First-principles data

crystal, space group, case, functional, remark, result, measured
C₃₀H₂₆N₁₂S₂, #2, -, r2SCAN+rVV10, -, formation energy 0.1 eV/atom, -
ZnSnSbAs, #9, free carriers (electrons), r2SCAN with spin–orbit coupling, "The undoped crystal's own electrons and holes change the coefficient by 10 μV/K or more up to 10¹⁸ per cm³ at 600 K and up to 10¹⁹ at 900 K, and the second set's often at heavier doping and lower temperature too. Those values hang on the gap, and on giving electrons and holes the same relaxation time. r2SCAN usually makes a gap too narrow. HSE06 gives these bands a gap of 0.45 eV", "highest power factor over relaxation time (with a coefficient of at least 100 microvolt per K, 300 K) 0.50 ×10¹⁰ W/(m K² s); highest power factor over relaxation time (with a coefficient of at least 100 microvolt per K, 600 K) 29 ×10¹⁰ W/(m K² s)", -
TiVGeC, #164, -, DFT (r2SCAN), -, field gradient Vzz (Ti) 1.56 ×10²¹ V/m²; field gradient's asymmetry (Ti) 0.00; quadrupole coupling size (Ti) 9.31 MHz; highest NQR line (Ti) 1.99 MHz; field gradient Vzz (V) -0.60 ×10²¹ V/m²; field gradient's asymmetry (V) 0.00, -
SnO, #31, O-site C (CO), r2SCAN+rVV10 with HSE06 band edges, -, zero phonon line (electron capture at charge 0) 1.41 eV; relaxation energy (electron capture at charge 0) 0.32 eV; mean phonon energy (electron capture at charge 0) 45 meV; lower bound on the Huang Rhys factor (electron capture at charge 0) 7.2; classical barrier to nonradiative capture (electron capture at charge 0) 0.91 eV; emission peak if radiative (electron capture at charge 0) 1.09 eV, -
Ga₄SnSb₂Se, #121, "antisite Sb on the Sn sublattice (SbSn), growth conditions giving the lowest defect formation energy", r2SCAN+rVV10 with HSE06 band edges, -, formation energy with Fermi level in mid gap 0.17 eV, -
LuAg₄, #87, "(110) facet, slab thickness = 9.4 Å", r2SCAN+SOC, doubtful: it includes the strain energy of another functional's geometry, surface energy 1.3 J/m2, -
MnCo₄Ge₆, #121, "(001) facet, slab thickness = 8.5 Å", PBEsol+DMFT, -, largest lasting moment of a d shell in the paramagnet 4.052 μB; largest instantaneous moment of a d shell 4.129 μB, -
EuMnSbF, #129, -, PBEsol+U, -, highest polar longitudinal frequency 317 cm-1, -
"F-43m YNiSb(100) on Fd-3m Si(100), fit 2", -, -, r2SCAN+rVV10, -, work of separation 2.29 J/m²; shortest distance across 2.20 Å; interface dipole -1.19 eV, -
C₁₄H₉BrN₂, #4, -, r2SCAN+rVV10, -, distance to the next valence band 0.00 eV, -
InVBr₂F, #123, -, r2SCAN+U, -, mean Bader basin volume (In) 28.2 Å³; mean Bader basin volume (V) 11.8 Å³; mean Bader basin volume (Br) 31.9 Å³; mean Bader basin volume (F) 15.2 Å³, -
InSbSe4, P2/m, at 600 K, r2SCAN+rVV10, -, median free path (heat carriers) 12 nm; median speed (heat carriers) 2.1 km/s; median lifetime (heat carriers) 5.2 ps, -
UPt₂Si₂, #129, -, DFT (r2SCAN), -, mean Bader basin volume (U) 20.1 Å³; mean Bader basin volume (Pt) 22.4 Å³; mean Bader basin volume (Si) 11.3 Å³, -
AuScO₂, #194, -, DFT (r2SCAN), -, distance to the next valence band 0.00 eV, -
PtCu₆In, #187, pressurized to 10 GPa, MACE-MPA-0 (machine-learned potential), -, volume 13 Å³/atom, -
Sc₄AlGeN₂, #187, -, DFT (r2SCAN), -, states at the Fermi level 0.43 per eV per atom, -
PrB2O4Cl, P21, -, r2SCAN+rVV10, -, shear modulus 39 GPa; Young's modulus 100 GPa, -
CaIrO3, Cmcm, -, revPBE, in its own antiferromagnetic order, net magnetic moment 0.0 μB/atom, "saturation moment per atom = 0.008 μB (polycrystal, 5 K, SQUID magnetometry)"
scheelite ZrGeO₄, -, -, GW (G0W0 from r2SCAN), -, theoretical least direct gap 6.48 eV; quasiparticle weight at valence top 0.78; quasiparticle weight at conduction bottom 0.82; theoretical band gap with spin-orbit coupling 6.33 eV; theoretical least direct gap with spin-orbit coupling 6.48 eV, -
CmCr2B6, Immm, -, DFT (r2SCAN), -, formation energy with spin-orbit coupling -0.524 eV/atom; states at Fermi level with spin-orbit coupling 0.34 per eV per atom, -
Sr3CaSb2S, Immm, -, r2SCAN+rVV10, -, formation energy -1.5 eV/atom, -
BaYb₂NiO₅, #71, -0.75% uniaxial strain parallel to [001], DFT-PBEsol, doubtful, volume 13 Å³/atom, unstrained BaYb2NiO5 (Immm): volume = 13.11 Å³/atom (diffraction)
Sn₂Nb₂O₇ pyrochlore, -, -, r2SCAN shifted to the HSE06 gap, -, refractive index at long wavelengths 2.86; electronic permittivity 8.16; refractive index at 589 nm 1.94; onset of direct absorption at 1 per μm 1.80 eV; theoretical onset above band gap 0.23 eV; onset of direct absorption at 10 per μm 1.82 eV, -
Ca₂Y₃Pt₂, #12, -, DFT (r2SCAN), -, width of hyperbolic range 0.00 eV; mean interband ε2 from 800 to 2500 nm 35, -